Pr4N2Te3 (Pnma) by r²SCAN+rVV10 (remark: 4f levels left out) → energy above hull (E_hull) 0.0 meV atom⁻¹, density 6.45 g/cm^3, DFT+SOC formation energy -1.748 eV atom⁻¹
SrHfO3 (Pnma) by r²SCAN → energy above hull (E_hull) 0.0 meV atom⁻¹, cohesive energy (E_coh) 6.99 eV atom⁻¹, density 7.64 g/cm^3, DFT+SOC formation energy -3.650 eV atom⁻¹ [experimental value: density 7.6 g/cm³ (orthorhombic perovskite), formation enthalpy -1784 kJ/mol (298 K, Kubaschewski's thermochemical tables)]